Calculations on hexagonal IrCu (P-6m2) with GGA-PBEsol yield a lowest optical phonon at the zone centre (negative if imaginary) of 106.2 cm⁻¹, a mean linear thermal expansion coefficient at 300 K of 8.943 10⁻⁶/K, a thermal expansion coefficient across the c axis at 300 K of 6.977 10⁻⁶/K, a thermal expansion coefficient along the c axis at 300 K of 12.87 10⁻⁶/K, a mean Grüneisen parameter at 300 K of 2.267 and a heat capacity at constant pressure at 300 K of 50.08 J/(mol K). With r2SCAN+rVV10, harmonic, we obtain for antiperovskite Ca3SbN a ratio of the lowest phonon gap's upper edge to its lower (1 if there is no gap) by r2SCAN of 1, a zero-point energy by r2SCAN of 38.7 meV per atom, a vibrational entropy at 298 K by r2SCAN of 149.0 J/(mol K) and a harmonic heat capacity at 298 K by r2SCAN of 113.0 J/(mol K). With PBEsol, quasi-harmonic to first order, at constant pressure, with the electrons' part, if any, we obtain for TaPdPt2 (P21/m) a heat capacity at constant pressure at 300 K by PBEsol of 98.8 J/(mol K). Calculations on AlB2-type scandium diboride (ScB2) with PET-OMAD-S (machine-learned potential) yield an entropy at 298.15 K of 34.98 J/(mol K). Calculations on LaNi2B2C (I4/mmm) with GGA-PBEsol yield a lowest optical phonon at the zone centre (negative if imaginary) of 142.2 cm⁻¹, a mean linear thermal expansion coefficient at 300 K of 7.604 10⁻⁶/K, a mean Grüneisen parameter at 300 K of 1.458, a heat capacity at constant pressure at 300 K of 117.66 J/(mol K) and an entropy at 298.15 K of 128.04 J/(mol K). With a learned potential, quasi-harmonic to first order, at constant pressure, on a structure that the potential relaxed and DFT didn't, we obtain for orthorhombic Cd2NiLu (Cmcm) a heat capacity at constant pressure at 300 K by a learned potential of 99.6 J/(mol K). Calculations on monoclinic tantalum diantimonide (TaSb2) (C2/m) with PET-OMAD-S (machine-learned potential) yield a lowest optical phonon at the zone centre (negative if imaginary) of 99.58 cm⁻¹, a mean linear thermal expansion coefficient at 300 K of 7.849 10⁻⁶/K, a mean Grüneisen parameter at 300 K of 1.401, a heat capacity at constant pressure at 300 K of 72.63 J/(mol K) and an entropy at 298.15 K of 110.28 J/(mol K). With GGA-PBEsol, we obtain for tetragonal GaSc2N3 (I4/mmm) a mean linear thermal expansion coefficient at 300 K of 12.20 10⁻⁶/K, a thermal expansion coefficient across the c axis at 300 K of 15.13 10⁻⁶/K, a thermal expansion coefficient along the c axis at 300 K of 6.340 10⁻⁶/K, a mean Grüneisen parameter at 300 K of 2.544, a heat capacity at constant pressure at 300 K of 120.18 J/(mol K) and an entropy at 298.15 K of 110.94 J/(mol K). Calculations on tetragonal UCs4O5 (I4/m) with PBEsol, harmonic yield a ratio of the lowest phonon gap's upper edge to its lower (1 if there is no gap) by PBEsol of 1.08, a zero-point energy by PBEsol of 36.8 meV per atom and a vibrational entropy at 298 K by PBEsol of 370 J/(mol K). With PET-OMAD-S (machine-learned potential), we obtain for rock salt barium sulphide (BaS) (Fm-3m) a mean linear thermal expansion coefficient at 300 K of 12.96 10⁻⁶/K, a mean Grüneisen parameter at 300 K of 1.369, a heat capacity at constant pressure at 300 K of 48.92 J/(mol K) and an entropy at 298.15 K of 80.76 J/(mol K). In the lab, it shows a linear thermal expansion coefficient of 12 10⁻⁶/K (cubic, 298 to 1273 K), a heat capacity of 49.37 J/(mol K) (298 K) and a standard entropy of 78.2 J/(mol K) (cubic, 298 K). Calculations on NaCl-type titanium monoboride (TiB) with GGA-PBEsol yield a mean linear thermal expansion coefficient at 300 K of 6.306 10⁻⁶/K, a mean Grüneisen parameter at 300 K of 1.233, a heat capacity at constant pressure at 300 K of 38.82 J/(mol K) and an entropy at 298.15 K of 32.54 J/(mol K). Experimentally, TiB (Pnma) has a linear thermal expansion coefficient of 8.6 10⁻⁶/K and a standard entropy of 30 J/(mol K) (298 K). Calculations on LiFeP (P4/nmm) with PBEsol with the coupling to phonons yield a Sommerfeld coefficient γ of 4.14 mJ/(mol K²). Experiment gives it a Sommerfeld coefficient of 16.08 mJ/(mol K²) (at low temperatures, from the heat capacity above Tc, on a polycrystal). Calculations on cubic Be3Co4B (Im-3m) (element: B) with PBEsol, harmonic yield a ratio of the lowest phonon gap's upper edge to its lower (1 if there is no gap) by PBEsol of 1.12, a zero-point energy by PBEsol of 67.2 meV per atom, a vibrational entropy at 298 K by PBEsol of 139.2 J/(mol K), a harmonic heat capacity at 298 K by PBEsol of 152.8 J/(mol K), a mean frequency of B's vibrations by PBEsol of 358 cm⁻¹ and a root-mean-square displacement of B along one axis at 298 K by PBEsol of 0.090 Å. With GGA-PBEsol, we obtain for L10 CuPd (P4/mmm) a mean linear thermal expansion coefficient at 300 K of 12.24 10⁻⁶/K, a mean Grüneisen parameter at 300 K of 2.200, a heat capacity at constant pressure at 300 K of 49.36 J/(mol K) and an entropy at 298.15 K of 69.60 J/(mol K). With PBEsol, quasi-harmonic to first order, at constant pressure, we obtain for L21 GaNi2Sc a heat capacity at constant pressure at 300 K by PBEsol of 98.0 J/(mol K). With r2SCAN, harmonic, we obtain for tetragonal Ta4N5 (I4/m) a ratio of the lowest phonon gap's upper edge to its lower (1 if there is no gap) by r2SCAN of 1.61, a zero-point energy by r2SCAN of 68.9 meV per atom and a vibrational entropy at 298 K by r2SCAN of 181.8 J/(mol K). With GGA-PBEsol, we obtain for rhombohedral Zn2STe (R3m) a lowest optical phonon at the zone centre (negative if imaginary) of 45.99 cm⁻¹, a mean linear thermal expansion coefficient at 300 K of 8.667 10⁻⁶/K, a thermal expansion coefficient across the c axis at 300 K of 10.26 10⁻⁶/K, a thermal expansion coefficient along the c axis at 300 K of 5.473 10⁻⁶/K, a mean Grüneisen parameter at 300 K of 0.940 and a heat capacity at constant pressure at 300 K of 94.52 J/(mol K). With GGA-PBEsol, we obtain for pyrite iron disulphide (FeS2) (Pa-3) a lowest optical phonon at the zone centre (negative if imaginary) of 222.2 cm⁻¹, a mean linear thermal expansion coefficient at 300 K of 7.211 10⁻⁶/K, a mean Grüneisen parameter at 300 K of 1.498, a heat capacity at constant pressure at 300 K of 60.78 J/(mol K) and an entropy at 298.15 K of 49.74 J/(mol K). Measurements on it find a linear thermal expansion coefficient of 9.13 10⁻⁶/K (pyrite, 313 K), a Grüneisen parameter of 1.47 (298 K, from measured expansion, compressibility, heat capacity), a heat capacity of 62.12 J/(mol K) (pyrite, 298 K) and a standard entropy of 52.93 J/(mol K) (pyrite, 298.15 K). With PBEsol, quasi-harmonic to first order, at constant pressure, we obtain for PdAs2 (Pnnm) a heat capacity at constant pressure at 300 K by PBEsol of 71.7 J/(mol K). With GGA-PBEsol, we obtain for rock-salt LaSe (Fm-3m) a mean linear thermal expansion coefficient at 300 K of 10.73 10⁻⁶/K, a mean Grüneisen parameter at 300 K of 1.686, a heat capacity at constant pressure at 300 K of 49.80 J/(mol K) and an entropy at 298.15 K of 79.68 J/(mol K). As measured, LaSe (Fm-3m) has a heat capacity of 11.757 cal/(mol K) (298 K) and a standard entropy of 19.4 cal/(mol K) (298 K). Calculations on RbYTe2 (P63/mmc) (element: Rb) with a learned potential, harmonic, at constant volume, on a structure that the potential relaxed and DFT didn't yield a harmonic heat capacity at 298 K by a learned potential of 97.6 J/(mol K). With PET-OMAD-S (machine-learned potential), we obtain for tetragonal titanium dihydride (TiH2) (3 GPa) a lowest optical phonon at the zone centre (negative if imaginary) of 1178 cm⁻¹, a mean linear thermal expansion coefficient at 300 K of 6.826 10⁻⁶/K, a mean Grüneisen parameter at 300 K of 1.488, a heat capacity at constant pressure at 300 K of 27.120 J/(mol K) and an entropy at 298.15 K of 27.051 J/(mol K). As measured, TiH2 (Fm-3m) at ambient pressure has a linear thermal expansion coefficient of 12.53 10⁻⁶/K (powder, 303 to 673 K, in-situ EXAFS). As measured, TiH2 (I4/mmm) at ambient pressure has a heat capacity of 30.3 J/(mol K) (298.15 K) and a standard entropy of 29.7 J/(mol K) (298.15 K). With self-consistent phonons (a learned potential corrected by r2SCAN, on DFT's structure as the potential relaxed it when warm), we obtain for Cs2LaIO6 (Fm-3m) (temperature: 300) a vibrational entropy at 300 K by SCPH in a potential corrected to r2SCAN of 247 J/(mol K) and a temperature from which it is stable by SCPH in a potential corrected to r2SCAN of 0.0 K. Calculations on cubic NiLaGe (P213) with PBEsol, quasi-harmonic to first order, at constant pressure, with the electrons' part, if any yield a heat capacity at constant pressure at 300 K by PBEsol of 74.1 J/(mol K). With PET-OMAD-S (machine-learned potential), we obtain for half-Heusler NiTiSb a lowest optical phonon at the zone centre (negative if imaginary) of 210.1 cm⁻¹, a mean linear thermal expansion coefficient at 300 K of 12.36 10⁻⁶/K, a mean Grüneisen parameter at 300 K of 2.031, a heat capacity at constant pressure at 300 K of 72.03 J/(mol K) and an entropy at 298.15 K of 98.52 J/(mol K). With GGA-PBEsol, we obtain for AuIn2 (Fm-3m) a lowest optical phonon at the zone centre (negative if imaginary) of 118.8 cm⁻¹, a mean linear thermal expansion coefficient at 300 K of 16.80 10⁻⁶/K, a mean Grüneisen parameter at 300 K of 2.038, a heat capacity at constant pressure at 300 K of 76.29 J/(mol K) and an entropy at 298.15 K of 139.77 J/(mol K). With PET-OMAD-S (machine-learned potential), we obtain for tetragonal Al2ScN3 (I-4m2) a lowest optical phonon at the zone centre (negative if imaginary) of 209.8 cm⁻¹, a mean linear thermal expansion coefficient at 300 K of 3.673 10⁻⁶/K, a mean Grüneisen parameter at 300 K of 0.810, a heat capacity at constant pressure at 300 K of 100.26 J/(mol K) and an entropy at 298.15 K of 75.78 J/(mol K). With GGA-PBEsol, we obtain for rock-salt NaF (Fm-3m) a mean linear thermal expansion coefficient at 300 K of 31.67 10⁻⁶/K, a mean Grüneisen parameter at 300 K of 1.567, a heat capacity at constant pressure at 300 K of 47.20 J/(mol K) and an entropy at 298.15 K of 51.24 J/(mol K). Experimentally, it has a linear thermal expansion coefficient of 36 10⁻⁶/K (NaCl type), a Grüneisen parameter of 1.5 (NaCl structure, high-temperature limit), a heat capacity of 46.9 J/(mol K) and a standard entropy of 51.46 J/(mol K) (298.15 K). With r2SCAN, quasi-harmonic to first order, at constant pressure, with the electrons' part, if any, we obtain for cubic Cu3Y3Sb4 (I-43d) a heat capacity at constant pressure at 300 K by r2SCAN of 246 J/(mol K). With PBEsol, quasi-harmonic to first order, at constant pressure, with the electrons' part, if any, we obtain for tetragonal RuPrBN (P4/nmm) a heat capacity at constant pressure at 300 K by PBEsol of 82.4 J/(mol K). Calculations on tetragonal Ag4Sc (I4/m) with PET-OMAD-S (machine-learned potential) yield a lowest optical phonon at the zone centre (negative if imaginary) of 109.0 cm⁻¹, a mean linear thermal expansion coefficient at 300 K of 14.26 10⁻⁶/K, a mean Grüneisen parameter at 300 K of 2.002, a heat capacity at constant pressure at 300 K of 123.10 J/(mol K) and an entropy at 298.15 K of 190.00 J/(mol K). With PBEsol, harmonic, at constant volume, we obtain for tetragonal NbTiSr2O5S (P4mm) a harmonic heat capacity at 298 K by PBEsol of 206 J/(mol K).